First-principles data

Cs2SrCaBi2 in P-4m2
functional: HSE06
calculated minimum direct band gap: 1.64 eV
calculated band gap including spin-orbit coupling: 1.17 eV
calculated direct band gap with SOC: 1.20 eV

Ni3Sb(PO4)4 in Pm
functional: HSE06
calculated minimum direct band gap: 0.27 eV

NaCdSe in P-1
functional: r²SCAN+rVV10
calculated minimum direct band gap: 1.70 eV

Be3SiB2 in I-42d
functional: HSE06
calculated minimum direct band gap: 0.48 eV

SrMg2I6 in C2/m
functional: HSE06
calculated minimum direct band gap: 4.32 eV
calculated band gap including spin-orbit coupling: 3.97 eV
calculated direct band gap with SOC: 3.97 eV

Ba3SiO5 in P-43m
functional: GW (G0W0@r²SCAN)
calculated minimum direct band gap: 4.95 eV
Z_VBM: 0.76
quasiparticle weight at the conduction band minimum: 0.86
calculated band gap including spin-orbit coupling: 4.93 eV
calculated direct band gap with SOC: 4.93 eV

thallium(I) telluride (Tl2Te) in P-3m1
functional: HSE06+D3
calculated minimum direct band gap: 0.96 eV
density ρ: 8.94 g/cc

silicon phosphide (SiP) in P63/mmc
functional: HSE06
calculated minimum direct band gap: 2.50 eV
measured: SiP (Cmc21): band gap 1.71 eV